Computed values

1. Yb2MgS4 thiospinel(110) slab, YbS1.5 (out of YbS2) termination above YbMgS2 and, on the other side, 0.5 S (out of YbS2) termination above YbMgS2: DFT (r2SCAN) mean surface energy γ 0.80 J/m2, isotropic part of the mean tensile surface stress 0.4 N/m
2. Pnma Co2Si(001) on Fm-3m LaS(100): r2SCAN+rVV10 work of separation W_sep 2.31 J/m2, shortest nearest-neighbour distance across the interface 2.26 angstrom, ΔΦ (Co2Si relative to LaS) 2.73 eV
3. Pd2NiAu (R-3m), (11-20) surface, 5.5 Å film: HSE12s magnetic moment 0.48 μ_B/atom
4. Zr4Co3 (C2/m, no. 12): DFT (r2SCAN) formation enthalpy -0.10 eV/atom
5. CdI2-type SiS2 (P-3m1, no. 164), freestanding sheet, thickness 1 layer: HSE06+D3 (remark: doubtful: two programs disagree under rVV10) hole effective mass (harmonic mean over directions) 0.311 mₑ
6. Ba2Sb3 (P21/c), (001) surface, ending in half a plane of Ba over half a plane of Ba and Sb, from the bulk band edges: r2SCAN+rVV10 surface electron affinity (EA) 1.73 eV
7. LaMn (Pm-3m, no. 221): DFT (r2SCAN) bulk elastic modulus 39 GPa
8. Ni3PdAg (C2/c): r2SCAN+rVV10 (remark: doubtful: it includes the strain energy of another functional's geometry) mixing energy relative to Pd4Ag and Ni4Ag in the Immm structure 37.95 meV atom⁻¹
9. La5PtSe4 (I4/mmm, no. 139): r2SCAN+rVV10 formation enthalpy -2.04 eV/atom
10. Cr5B3 (I4/mcm, no. 140), under biaxial strain of +1.5% in the (001) plane: PET-MAD-S 1.6 (machine-learned potential) mean atomic volume 9.2 A^3/atom [measured: unstrained Cr5B3 (I4/mcm): volume = 9.91 Å³/atom (diffraction)]
11. TaN on a CdZnTe2(110) substrate: r2SCAN with HSE06 band edges (remark: this method failed a lab check: a barrier's change between two contacts on one III–V crystal; this method failed a lab check: a barrier's change between two nitrides or other such compounds on Si or Ge) Schottky barrier Φn 0.64 eV, Schottky barrier Φp 0.83 eV
12. BS2 (P2_1/c, no. 14), N atom occupying a S lattice site (NS), site multiplicity 4, Wyckoff letter e, coordinates 0.24 0.03 0.27: r2SCAN+rVV10 with HSE06 band edges acceptor ionization energy (0/1−) 1.22 eV, acceptor level (0/1−) below Ec 2.04 eV